Calculated properties

crystal & symmetry & functional & bulk elastic modulus [GPa] & experiment \\
\hline
Sr3GdAl8 & R3m & r2SCAN+rVV10 & 60 & - \\
kagome-staircase nickel orthovanadate & - & optB86b-vdW & 139 & bulk modulus 139 GPa (orthorhombic kagome staircase, 300 K, high-pressure synchrotron powder XRD) \\
NaLaRu4As4 & Cmmm & r²SCAN & 85 & - \\
Ag₉AlS₆ & P1 & r²SCAN & 64 & - \\